First-principles data

| Crystal | Space group | Case | Method | Remark | Result | lab value |
|---|---|---|---|---|---|---|
| RuIrAgCu | P3m1 | - | DFT-PBEsol | - | lowest optical phonon at the zone centre (negative if imaginary) 58.66 cm⁻¹; resistivity from phonons at 300 K (in the basal plane) 12.00 μΩ cm; resistivity from phonons at 300 K (along c) 16.57 μΩ cm; electron-phonon coupling constant λ 0.401; electrons' mean free path at 300 K 6.691 nm | - |
| KSbSe2 | C2/c | - | r²SCAN+rVV10 | - | density 4.12 g/cm³; energy above competing phases -15 meV/atom; cohesive energy 3.09 eV/atom | - |
| PdCrO4 | Imma | - | DFT (r2SCAN) | - | computed least direct gap 0.82 eV | - |
| Li3Al2GaO6 | C2/m | neutral O vacancy (V_O) (site 2 of 2), 48 atoms per supercell | optB86b-vdW | - | computed widest gap near the Fermi level 3.857 eV; computed gap between filled and empty levels 3.857 eV | - |
| RbKSn2O3 | R-3m | temperature: 300, carriers: holes, doping: 19 | AMSET in r²SCAN with spin-orbit coupling | - | mobility of holes at 300 K by AMSET 35 cm²/(V s); Seebeck coefficient with 10¹⁹ holes per cm³ at 300 K by AMSET 136 μV/K; peak power factor with holes at 300 K by AMSET 3.2 μW/(cm K²) | - |
| CaRu2B2 | P2/m | - | DFT (r2SCAN) | - | density 6.59 g/cm³; cohesive energy 5.72 eV/atom; states at Fermi level 0.28 per eV per atom | - |
| ThPSe | P4/nmm | - | DFT (r2SCAN) | - | density 8.07 g/cm³; cohesive energy 5.59 eV/atom; states at Fermi level 0.20 per eV per atom | - |
| ErPdB4 | I4/mmm | - | a learned potential, harmonic, on a structure that the potential relaxed and DFT didn't | - | lowest optical phonon at Γ (negative if imaginary) by a learned potential 83 cm⁻¹; highest phonon at Γ without the LO shift by a learned potential 1165 cm⁻¹; lowest phonon among the waves that double the cell (negative if imaginary) by a learned potential 73 cm⁻¹; most imaginary phonon (negative, or 0 if there is none) by a learned potential 0 cm⁻¹; top of the phonon spectrum by a learned potential 1165 cm⁻¹; mean phonon frequency by a learned potential 451 cm⁻¹ | - |
| Yb2ReOs3 | P63/mmc | - | DFT (r2SCAN) | - | density 17.38 g/cm³; energy above competing phases -16 meV/atom; cohesive energy 6.20 eV/atom; states at Fermi level 1.38 per eV per atom | - |
| ordered W0.5Mo1.5N | Imm2 | (100) surface plane, 4.2-Å-thick slab | DFT-PBEsol | - | mean distance to the nearest neighbour 2.080 Å; distance between the film's outermost nuclei 2.495 Å; shortest distance between two atoms 2.056 Å | - |
| LiPdGa | Pnma | - | DFT (r2SCAN) | - | energy of formation -0.61 eV per atom | - |
| PbMgSSe | Pmm2 | - | MACE-MPA-0 (machine-learned potential) | - | bulk modulus 36 GPa | - |
| K2Na6Ni3Ga4 | P-3m1 | - | r²SCAN+rVV10 | - | energy of formation -0.14 eV per atom | - |
| CuHg | Pnma | - | DFT (r2SCAN) | - | volume 16.6 Å³ per atom | - |
| BaAg2S2 | I41/amd | - | DFT (r2SCAN) | - | volume 26.8 Å³ per atom | BaAg2S2 (P-3m1): volume 23.97 Å³/atom (diffraction) |
| Cd3CSe | Pmmm | - | DFT-PBE | - | lattice constant a 3.870 Å; lattice constant b 4.262 Å; lattice constant c 6.581 Å; density 6.551 g/cm³; mean distance to the nearest neighbour 2.394 Å | - |
| PbBeF4 | P-3m1 | - | HSE06+D3 | - | energy of formation -2.79 eV per atom | - |
| ordered Cd0.4Zn0.6S | Cm | neutral Zn vacancy (V_Zn) (site 1 of 3), 30 atoms per supercell | PBEsol+D3(BJ) | doubtful: the moment doesn't fit the electron count, so bands are partly filled on this k-mesh | net spin moment of the cell 1.556 μB; largest spin moment on one atom 0.347 μB | - |
| CsMoAsO6 | Ima2 | - | DFT (r2SCAN) | - | net moment 0.00 μB per atom | - |
| LuAu2 | I4/mmm | - | DFT-PBEsol | - | density of states within about 0.2 eV of the Fermi level 0.316 states/eV per atom; mean Fermi velocity 7.288 10⁵ m/s; shear modulus (Hill average) 49.37 GPa; Young's modulus (Hill average) 131.1 GPa; elastic constant C11 154.1 GPa; elastic constant C12 114.0 GPa | - |
| BaInGa3 | I4mm | - | DFT (r2SCAN) | - | net moment 0.00 μB per atom | - |
| CsCd4Sb3 | P4/mmm | - | hybrid DFT (HSE06) | - | computed band gap 0.08 eV | - |
| Mg5Ga2Pb | I4/mcm | - | DFT (r2SCAN) | - | energy of formation -0.12 eV per atom | - |
| PbIBr | Pnma | - | r²SCAN+rVV10 | - | lowest optical vibration at Γ 24 cm⁻¹; highest vibration at Γ, with the longitudinal shift 145 cm⁻¹; mean frequency of the polar vibrations 41 cm⁻¹ | - |